First-principles data

r2SCAN+U run on CdNiO3 in R-3, (0001) surface, no spin finished: VBM depth below vacuum = 5.8 eV
r2SCAN+rVV10 run on samarium(III) bromide in Cmcm, #63, T = 600 K finished: phonon frequency below which 50% of the heat is carried = 40 cm-1, phonon frequency below which 90% of the heat is carried = 111 cm-1
DFT-r2SCAN run on Sr2Pt2Al in Immm, #71 finished: imaginary part of the interband dielectric function at 3 eV = 7.2, imaginary part of the interband dielectric function at 5 eV = 4.6
DFT-r2SCAN run on BaCoZnGa2 in P4/mmm finished: μ_0M_s = 0.097 T, spin polarization ratio at the Fermi level = 13 %
DFT-r2SCAN run on CaCu2S2(10-11) surface in P-3m1, #164, top layer Cu, then S finished: γ_surf = 0.4 J/m2
DFT-r2SCAN run on Hf2TiAgN in P4/mmm, #123 finished: bare Drude plasma energy = 3.16 eV, lowest plasmon frequency = 13.08 eV, absorptance averaged over the solar spectrum in the opaque limit = 49 %, visible light transmittance of a 10 nm film = 25 %, average interband contribution to Im(ε) in the 800–2500 nm range = 21
r2SCAN+rVV10 shifted to the HSE06 gap run on Ba2TiTe4 in P21/m finished: theoretical absorption edge offset above Eg = 0.10 eV, threshold energy for direct absorption of 10 per micrometer = 2.26 eV, optical absorption coefficient for vertical transitions at a wavelength of 589 nm = 5.7 per μm, maximum theoretical PV efficiency for a 0.5-micrometer-thick absorber (direct absorption only) = 22.8 %
r2SCAN + spin-orbit coupling run on Ba2CaB6O12 in R-3c, #167, n-type conduction finished: Seebeck coefficient (1e+18 cm⁻³ doping, 900 K) = -564 μV K⁻¹, Seebeck coefficient (1e+19 cm⁻³ doping, 900 K) = -367 μV K⁻¹, Seebeck coefficient (1e+20 cm⁻³ doping, 900 K) = -179 μV K⁻¹
MACE-MPA-0 (machine-learned potential) run on Be2GeTiP4 in I-4, #82 finished: heat of formation = -0.2 eV/atom
DFT-r2SCAN run on lanthanum diarsenide in I4_1/amd, #141 finished: electric field gradient Vzz at La = -1.09 ×10²¹ V/m², ηQ(La) = 0.28, magnitude of the La quadrupole coupling constant = 5.42 MHz, highest La NQR frequency = 1.15 MHz
DFT (LDA) run on molybdenum digermanide in P6_222, #180 finished: optical reflectance for 589 nm light = 58.58 %, imaginary part of the refractive index at 589 nm = 3.489, refractive index at 193 nm = 1.615, imaginary part of the refractive index at 193 nm = 3.584
HISS run on WMoIrCo in Pmmm, #47, under biaxial strain of -1.2% in the (001) plane finished: lowest zone-centre optic mode frequency (negative when imaginary) = 135.6 cm-1
DFT-PBEsol run on Hf2TaNbGe2 in Immm, #71, sheared by +3% between the [001] and [010] axes finished: electronic density of states near the Fermi level (within about 0.2 eV) = 0.459 states/eV per atom, strain energy = 4.021 meV/atom, shear stress σs = 2.393 GPa
PET-MAD-S 1.6 (machine-learned potential) run on In5GaSb6 in C222, #21 finished: G_VRH = 21.91 GPa, Hill-averaged Young's modulus = 56.31 GPa, isotropic Poisson ratio (VRH) = 0.285, Vickers hardness HV from an empirical formula = 3.308 GPa, polycrystalline longitudinal sound velocity = 3.605 km s⁻¹, S-wave velocity of the polycrystalline material = 1.976 km s⁻¹
SCAN run on Ba2La2O5 in P2_1/c, #14 finished: mean atomic volume = 18 Å³ per atom
AMSET without the carriers' screening of phonons (r2SCAN's bands fitted to HSE06's, with spin-orbit coupling) run on chalcopyrite CaGeN2 finished: n-type carrier mobility at 300 K computed with AMSET = 109 cm2/V·s, AMSET-calculated power factor (PF) at 300 K, maximised over electron concentration = 1.7 μW/(cm K²), S (AMSET, ne = 10¹⁹ cm⁻³, T = 300 K) = -126 μV K⁻¹, maximum figure of merit zT under electron doping at 300 K using an assumed lattice thermal conductivity = 0.05, μe (AMSET, 300 K, second-best axis) = 105 cm2/V·s, polar optical phonon scattering rate of electrons in the pure crystal at 300 K = 32.5 per ps
DFT-PBEsol run on Cd3HgS2Te2 in R3m, #160 finished: lowest zone-centre optic mode frequency (negative when imaginary) = 18.32 cm-1
r2SCAN+U run on Cr2ZrTaO8 in Cmmm, #65 finished: local magnetic moment on Cr = 2.22 Bohr magnetons
DFT-r2SCAN run on Rh(Se2O5)(SeO4) in Cc finished: Curie point temperature = 15 K, magnetic transition temperature (MFA) = 20 K, ΘCW = 20 K, width of the magnon spectrum = 19 meV, magnon stiffness = 58 meV Å², A_exch = 0.13 pJ/m
r2SCAN with HSE06 band edges run on ZrGa2/AlGaN2(000-1) (remark: this method failed its lab check) finished: barrier height ΦBn = 1.69 eV, barrier height ΦBp = 2.50 eV
DFT-r2SCAN run on Pd5ZnSb in P4/mmm, #123 finished: imaginary part of the interband dielectric function at 0.5 eV = 15, imaginary part of the interband dielectric function at 0.75 eV = 21, imaginary part of the interband dielectric function at 1 eV = 31, imaginary part of the interband dielectric function at 1.25 eV = 44, imaginary part of the interband dielectric function at 1.5 eV = 35, imaginary part of the interband dielectric function at 2 eV = 25
r2SCAN+rVV10 run on Fm-3m Co2FeAl(111) deposited on F-43m BAs(111)B (remark: this method failed a lab check: work of separation) finished: W_sep = 3.42 J/m2
DFT-r2SCAN run on Mg2CdO3 in P-3m1, #164 finished: mean Mg on-site force constant = 160 N/m, mean Cd on-site force constant = 165 N/m, mean O on-site force constant = 161 N/m
B3LYP+SOC run on Mg3Hg4Se7 in R3m, #160, R3m ordered phase, 14% dissimilar pairs finished: theoretical lowest direct bandgap = 0.621 eV
r2SCAN + spin-orbit coupling run on La3YO6 in Ia-3, #206, n-type conduction finished: Seebeck coefficient (1e+18 cm⁻³ doping, 300 K) = -440 μV K⁻¹, Seebeck coefficient (1e+19 cm⁻³ doping, 300 K) = -247 μV K⁻¹, Seebeck coefficient (1e+20 cm⁻³ doping, 300 K) = -87 μV K⁻¹, Seebeck coefficient (1e+21 cm⁻³ doping, 300 K) = -25 μV K⁻¹
DFT-r2SCAN run on scheelite scandium vanadate(101) surface, top layer ScO, then O, from the bulk band edges finished: VBM depth below vacuum = 6.8 eV
r2SCAN+rVV10 run on C16H14Cl2Cu2N2O2 in P2_1/c, #14 finished: C46 = 1.4 GPa
DFT-r2SCAN run on KPuVO5 in C2/c, #15 finished: energy above hull (E_hull) = 47 meV/atom, cohesive energy per atom = 5.76 eV/atom, mass density = 5.23 g/cm³, formation energy with SOC = -2.902 eV/atom
DFT-r2SCAN run on Sc2MgPd3 in P-3m1, #164 finished: nearest-neighbour Mg–Pd distance = 2.77 Å, nearest-neighbour Sc–Pd distance = 2.77 Å
DFT-r2SCAN run on Fe14ZnGa in Cmmm finished: number of electrons in occupied 4p states per Ga atom = 3.0, occupied Ga 4p band centre relative to EF = -3.96 eV
DFT-r2SCAN run on Mg2PtZn6 in P-3m1, #164 finished: absorption cross section per unit volume of a small sphere in water from 400 to 700 nm = 14 μm²/μm³, absorption cross section per unit volume of a small sphere in water from 700 to 1350 nm = 2.4 μm²/μm³
DFT-r2SCAN run on tellurium dioxide in C2, #5 (remark: without LO-TO splitting) finished: highest phonon wavenumber at q = 0 (without LO–TO splitting) = 782 cm-1 [expt.: TeO2 (alpha-TeO2 tetragonal, P41212): highest zone-centre phonon 784 cm⁻¹ (single crystal, polarized Raman)]